| Formula | Space group | Theory | Calculated band-gap energy [eV] | experimental value |
|---|---|---|---|---|
| Hf3ZrNi4Ga2Sb2 | C2 | HSE | 0.6 | - |
| CePt4B | P6/mmm | r²SCAN | 0.0 | - |
| CrSbSe3 | Pnma | HSE | 1.2 | band gap = 0.7 eV (polycrystal, resistivity against temperature) |
| Ruddlesden–Popper antiperovskite Li7O2Br3 | - | HSE | 5.9 | - |